Computed values

rMS-RPBEl predicts that PtGe2 (space group Fm-3m) has a cell volume per atom of 18.1 Å3/atom. In the lab, PtGe2 (Pnnm) shows a volume of 17.39 Å³/atom (diffraction).
r2SCAN+rVV10 gives TiSbTe4 (space group C2/m) an average Bader charge of Ti of 1.50 e, an average Bader charge of Sb of 0.61 e and an average Bader charge of Te of -0.53 e.